Calculated properties

AlAg₂La₃ in P3̄m1, No. 164 | DFT (r2SCAN) | saturation magnetisation μ_0M_s 0.020 T | P(EF) 11 %
Ni₄Pt in I4/m, No. 87 | DFT (PBEsol) | length of lattice vector a 5.644 Å | unit-cell parameter c 3.577 Å | D_calc 12.53 g/cc | mean distance to the closest neighbouring atom 2.475 Å | minimum first-shell distance around Ni 2.461 Å | longest Ni bond length in the first coordination shell 2.564 Å
C₄H₁₆N₁₀O₆Se in P1̄, No. 2 | r²SCAN + spin-orbit coupling | valence-band spin splitting Δv 0.00 meV | linear-in-k valence-band spin-splitting parameter 0.00 eV Å | spin-orbit-induced spin splitting in the conduction band 0.00 meV | linear spin-splitting coefficient of the conduction band 0.00 eV Å
MnGa2WO8 in Cmmm | r²SCAN+U | mean Mn spin magnetic moment including the spin polarization it induces 3 Bohr magnetons
SrCu2Se2 in C2/c | WC | calculated energy band gap 0.72 eV
GaLiNa₂Br₄ in Imma, No. 74 | r²SCAN+rVV10 | Ga 4s orbital occupancy per atom 1.9 | barycentre of the filled part of the Ga 4s band referenced to the valence band edge Ev -2.94 eV | Ga 4p orbital occupancy per atom 1.0 | Br 4p orbital occupancy per atom 5.6 | barycentre of the filled part of the Br 4p band referenced to the valence band edge Ev -2.60 eV
TiSe₂ in P6̄m2, No. 187 | r²SCAN+rVV10 | atomic volume 22.1 Å³/atom [lab value: TiSe2 (P-3m1): volume 21.60 Å³/atom (diffraction)]
CsS (011) (Immm) covered by Ti (0001) (P6₃/mmc) | r²SCAN+rVV10 | d_min (film–substrate) 2.34 Å | dipole potential step across the interface 1.57 eV
Ca₂RaO₃ in P3̄m1, No. 164 | DFT (r2SCAN) | net magnetization 0.00 Bohr magnetons per atom
Ir₃MnV₂ in Cmmm, No. 65 | r²SCAN + spin-orbit coupling | magnetocrystalline anisotropy K 10.5 MJ/m³ | magnetic anisotropy ΔE 1.8 meV per magnetic atom | spin magnetization μ₀M 0.18 T
Ca3Al2Ge2 in Immm | DFT (r2SCAN) | elastic constant C44 28.2 GPa | elastic constant C55 39.4 GPa | elastic constant C66 36.7 GPa
InLaO₃ in Imma, No. 74, p-type carriers | r²SCAN + spin-orbit coupling | thermoelectric power at 900 K and a carrier density of 1e+18 cm⁻³ 794 μV/K | thermoelectric power at 900 K and a carrier density of 1e+19 cm⁻³ 596 μV/K | thermoelectric power at 900 K and a carrier density of 1e+20 cm⁻³ 399 μV/K | thermoelectric power at 900 K and a carrier density of 1e+21 cm⁻³ 213 μV/K
Zn₁₀Ag₆Pd in P3̄1m, No. 162 | DFT (r2SCAN) | formation energy from the elements -0.03 eV atom⁻¹
ZnAt2 in I-42d | DFT (PBEsol) | formation energy from the elements -0.56 eV atom⁻¹
Mg3Ir2P2 in Cmcm | DFT (r2SCAN) | average QTAIM atomic volume of Mg 5.9 Å3 | average QTAIM atomic volume of Ir 27.9 Å3 | average QTAIM atomic volume of P 20.3 Å3
glassy Nb₀.₅₅Si₀.₄₅Ox | r²SCAN+rVV10 (remark: a learned potential made the glass; the cells have voids; this method failed its lab check; its conductivities tend to be low) | thermal conductivity (Allen-Feldman, 100 K) 0.370 W/(m K) | thermal conductivity (Allen-Feldman, 150 K) 0.495 W/(m K) | thermal conductivity (Allen-Feldman, 200 K) 0.580 W/(m K) | thermal conductivity (Allen-Feldman, 250 K) 0.643 W/(m K) | thermal conductivity (Allen-Feldman, 400 K) 0.757 W/(m K) | thermal conductivity (Allen-Feldman, 500 K) 0.798 W/(m K)
SnPdSr₂ in Amm2, No. 38 | DFT (r2SCAN) | formation energy from the elements -0.67 eV atom⁻¹
YLuBa₃S₆ in R3̄c, No. 167 | r²SCAN+rVV10 shifted to the HSE06 gap | refractive index n (λ → ∞) 2.29 | optical dielectric constant 5.23 | RI at 589 nm 2.41 | long-wavelength birefringence 0.100 | refractive-index anisotropy at 589 nm 0.151 | Abbe no. 13
BaSrMgTaO6 in F-43m, Zr substituting for Sr, 1 in 4 | hybrid DFT (HSE06) | density of states within about 0.4 eV of the Fermi energy 0.403 states/eV per atom
C₁₃H₁₆N₄O₂ in P1̄, No. 2 | r²SCAN+rVV10 | N 2p orbital occupancy per atom 3.9 | barycentre of the filled part of the N 2p band referenced to the valence band edge Ev -4.83 eV
LaYAu in Amm2 | DFT (r2SCAN) | elastic constant C11 74.5 GPa | elastic constant C12 41.7 GPa | elastic constant C13 36.3 GPa | elastic constant C22 81.9 GPa | elastic constant C23 54.1 GPa | elastic constant C33 87.5 GPa
Mo₂W₃Nb(010) surface in Imma, No. 74, 9.5 Å film | r²SCAN+SOC (remark: doubtful: it includes the strain energy of another functional's geometry) | surface energy 3.92 J/m^2
GeAs₂O₇(110) surface in P1̄, No. 2, terminated by a half-occupied layer of O over As, from the bulk band edges | DFT (r2SCAN) | VBM depth below vacuum 9.85 eV
WNiSr₂O₆ in I4/m, No. 87 | r²SCAN+U | Ni quadrupolar coupling constant CQ (absolute value) 2.34 MHz | frequency of the uppermost Ni NQR line 1.17 MHz | tungsten electric field gradient (Vzz) 2.41 ×10²¹ V/m² | EFG asymmetry parameter η at the W site 0.08
TeSeO₄ in Cc, No. 9, Sn_Te defect | r²SCAN with HSE06 band edges (remark: further charges may be stable) | ZPL for capture of a valence-band hole (initial charge state -2) 2.33 eV | relaxation energy E_rel (hole capture, initial charge -2) 1.23 eV | mean phonon energy ħω for hole capture at q = -2 44 meV | lower limit on the Huang–Rhys factor for hole capture by a center of charge -2 27.7 | classical activation energy for non-radiative capture of a hole by the defect with charge -2 0.25 eV | peak photon energy emitted if hole capture by the -2 charge state is radiative 1.11 eV
CaCuSb2 in P4/nmm | DFT (r2SCAN) | interband ε2 at 3 eV 9.7 | interband ε2 at 5 eV 6.6
PtNiBa₂O₆ in Fm3̄m, No. 225 | r²SCAN+U | slope of ln(magnetic moment) vs. ln(volume) 0.01 | bulk modulus 139 GPa
ZrMnCoGe in F-43m, -1.5% biaxial strain in the (001) plane | DFT (r2SCAN) (remark: without LO-TO splitting) | highest phonon wavenumber at q = 0 (without LO–TO splitting) 272 cm⁻¹
SnAlCuS₄ in Imma, No. 74 | hybrid DFT (HSE06) | calculated energy band gap 1.46 eV
VTaMg₂O₆ in P2₁/m, No. 11 | hybrid DFT (HSE06) | calculated energy band gap 2.88 eV
In₂Au₃Pd₆Sb in Immm, No. 71 | DFT-LDA | density of states within about 0.4 eV of the Fermi energy 0.413 states/eV per atom
TiSi₃O₈ in P2/m, No. 10, +1% biaxial strain in the (001) plane | DFT (PBEsol) | calculated energy band gap 1.19 eV